Computed values

We ran r2SCAN+rVV10 on Pnma Ru4Si3(001) on Fm-3m LiF(100) and found that its minimum atom–atom distance between film and substrate is 2.52 Å and its dipole-induced potential shift at the interface is 1.10 eV.
When cubic ordered Hg0.25Cd0.75S (P-43m) is calculated with r2SCAN+rVV10, the shear modulus is 15 GPa and the tensile modulus is 42 GPa.
When orthorhombic Sc5Ru6Sn (Cmmm) is calculated with r2SCAN meta-GGA, the elastic modulus c11 is 246 GPa, the elastic modulus c12 is 130 GPa, the elastic modulus c13 is 106 GPa, the elastic modulus c22 is 246 GPa, the elastic modulus c23 is 105 GPa and the elastic modulus c33 is 273 GPa.
When orthorhombic Ta2Se5 (Pmmn) (ε_biax = -2% in the (001) plane) is calculated with DD-r2SCANH, the computed energy band gap is 1.46 eV.
We ran r2SCAN meta-GGA on hexagonal Zr2Ti2GaC3 (P63/mmc) and found that its color coordinate L* is 74, its redness (a*) is 2, its b* coordinate in CIELAB colour space is 4 and its CIE 1976 a,b chroma is 4.
We ran r2SCAN+rVV10 with HSE06 band edges on Te vacancy in RbBi5Te8 (C2/m) (site 4i at 0.07 0 0.67) (remark: further charges may be stable) and found that its ZPL energy for electron capture by the +1 charge state is 0.60 eV, its Franck-Condon shift dFC for capture of an electron by a center of charge +1 is 0.27 eV, its average vibrational quantum for electron capture by a centre of charge +1 is 11 meV, its lower bound on the Huang–Rhys factor S for electron capture in charge state +1 is 26.0, its classical CC-diagram barrier to nonradiative electron trapping by a defect of charge +1 is 0.10 eV and its peak emission energy Eem for electron capture at charge +1 (if radiative) is 0.32 eV.
We ran r2SCAN meta-GGA on amorphous cobalt-iron-boron (54 at.% Co, 20 at.% Fe and 26 at.% B) (remark: a learned potential made the glass) and found that its harmonic vibrational heat capacity per unit mass at 100 K is 0.220 J g⁻¹ K⁻¹, its harmonic vibrational heat capacity per unit mass at 150 K is 0.322 J g⁻¹ K⁻¹, its harmonic vibrational heat capacity per unit mass at 200 K is 0.386 J g⁻¹ K⁻¹, its harmonic vibrational heat capacity per unit mass at 250 K is 0.428 J g⁻¹ K⁻¹, its harmonic vibrational heat capacity per unit mass at 300 K is 0.456 J g⁻¹ K⁻¹ and its harmonic vibrational heat capacity per unit mass at 400 K is 0.490 J g⁻¹ K⁻¹.
We ran HSE06 + SOC on electrons in LaCoAl4 (Pmma) and found that its Seebeck coefficient (1e+18 cm⁻³ doping, 900 K) is -12 μV/K, its Seebeck coefficient (1e+19 cm⁻³ doping, 900 K) is -12 μV/K, its Seebeck coefficient (1e+20 cm⁻³ doping, 900 K) is -16 μV/K and its Seebeck coefficient (1e+21 cm⁻³ doping, 900 K) is -46 μV/K.
We ran DFT (PBEsol) on Heusler ZrCu2In and found that its lattice constant a is 6.346 Å, its calculated density is 8.658 g/cc, its average nearest-neighbour interatomic distance is 2.748 Å, its shortest center-to-vertex distance in the Zr coordination polyhedron is 2.748 Å and its largest Zr–ligand distance in the first coordination shell is 2.748 Å. Measurements on it find a = 6.37 Å (diffraction).
We ran r2SCAN meta-GGA on hexagonal Ag2HfF6 (P-62m) and found that its average phonon frequency of the Ag atoms is 86 cm⁻¹, its average phonon frequency of the Hf atoms is 166 cm⁻¹ and its average phonon frequency of the F atoms is 307 cm⁻¹.
We ran r2SCAN meta-GGA on a (110) slab of NaTl-type LiZn (top layer LiZn, then LiZn) and found that its out-of-plane displacement of outer lithium atoms (positive away from the slab centre) is 0.10 Å and its out-of-plane displacement of outer zinc atoms (positive away from the slab centre) is -0.20 Å.
We ran r2SCAN+U on Ba2CaV2Si4O14 (P1) and found that its ΘCW is -76 K.